PBEsol run on fluorite cadmium fluoride [Fm-3m, #225], +1.6% biaxial strain in the (001) plane (remark: without LO-TO splitting) finished: highest Γ-point phonon frequency = 315 1/cm; vs experimental value: unstrained CdF2 (Fm-3m): highest zone-centre phonon 315 cm⁻¹ (300 K, Raman scattering)
PET-OMat-S (machine-learned potential) run on Si6TaW2 [Fmmm, #69] (remark: without LO-TO splitting) finished: highest Γ-point phonon frequency = 405 1/cm